AlB₇N₈ in P3m1 (-0.5% biaxial strain in the (0001) plane) was studied in GFN1-xTB (tight binding), where its calculated band gap equals 0.52 eV.

Within r2SCAN, the AsHfPd (101̄0) surface in P6̄2m (11.5 Å film) is found to have a calculated band gap of 0.00 eV.

Within WC, Si₃Sn in P3m1 (at 2 GPa) is found to have a calculated band gap of 0.00 eV.

Within HSE06, Th2CCl3 in C2/m is found to have a calculated band gap of 0.71 eV.

BGa₃P₄ in P4̄m2 (+2.25% biaxial strain in the (001) plane) was studied in OFR2, where its calculated band gap equals 0.78 eV.

NaSnTe₂ in I4/mcm was studied in HSE06, where its calculated band gap equals 0.00 eV.

Al₂Ba₃Fe₂Ga₂O₁₂ in P2₁ was studied in HSE06, where its calculated band gap equals 4.74 eV.

Within HSE06, Cu₂EuKTe₄ in P4mm is found to have a calculated band gap of 0.00 eV.

Within r2SCAN, Ca₁₀F₂O₂₄P₅V in Pm is found to have a calculated band gap of 4.29 eV.

Re3S3SeTe2 in Cm was studied in HSE06+D3(BJ), where its calculated band gap equals 0.45 eV.

2H-elemental silicon was studied in r2SCAN, where its calculated band gap equals 0.62 eV. Experiment gives it a band gap of 1.2 eV (4-layer polytype, optical transmission).

Within HSE06, RbTlCaF4 in I4mm is found to have a calculated band gap of 5.48 eV.

Within HSE06, Na2UO4 in Pbca is found to have a calculated band gap of 4.04 eV.

LaZn3As3 in R-3 was studied in HSE06, where its calculated band gap equals 1.12 eV.

Within r2SCAN+U, potassium ferrate(V) in Pnma is found to have a calculated band gap of 0.69 eV.

Within HSEsol, chalcopyrite magnesium silicon diphosphide is found to have a calculated band gap of 1.85 eV. Experiment gives it a band gap of 2.34 eV (chalcopyrite, UV-vis-NIR transmittance).

Within HSE06, SeO2 in P42/mbc is found to have a calculated band gap of 5.18 eV.

GeSiCSn in Cc (at 5 GPa) was studied in B3PW91, where its calculated band gap equals 0.91 eV.

Within HSE06, nickel orthovanadate in Cmce is found to have a calculated band gap of 3.90 eV. As measured, it has a band gap of 2.29 eV (Kagome staircase, single crystal, 300 K, optical absorption).

Ag₃PSe₄ in Pmn2₁ was studied in HSE06, where its calculated band gap equals 1.42 eV.

Within r2SCANh, AsCa₂PRb₂ in P4mm is found to have a calculated band gap of 2.37 eV.

AsHfRbS in P2₁/m was studied in HSE06, where its calculated band gap equals 0.80 eV.

Within r2SCAN+rVV10, Cl₇K₃Np in Cm is found to have a calculated band gap of 1.66 eV.

CsIn2PuCl6 in P1 was studied in HSE06, where its calculated band gap equals 3.16 eV.

Within HSE06, GeO₈SiTi₂ in I4̄m2 is found to have a calculated band gap of 4.42 eV.

Within HSE06, In₂Sb₂Te₃ in R3̄m is found to have a calculated band gap of 0.00 eV.

Within HSE06, CaCdO₄Si in Pnma is found to have a calculated band gap of 4.22 eV.

Within r2SCAN, Ga₄O₇Rb₂ in P3̄1m is found to have a calculated band gap of 3.67 eV.

Within evGW0@r2SCAN, Ag₂SSe₃SiZn in Cm (-2.4% biaxial strain in the (001) plane) is found to have a calculated band gap of 2.01 eV.

GaPSeSi in P3m1 was studied in HSEsol, where its calculated band gap equals 1.24 eV.

Within G0W0 with spin-orbit coupling, As₁₂PbSb₄Si₈Zn₇ in P1 is found to have a calculated band gap of 0.54 eV.

Within HSE06, HgS₂Zn in I4̄2d is found to have a calculated band gap of 1.66 eV.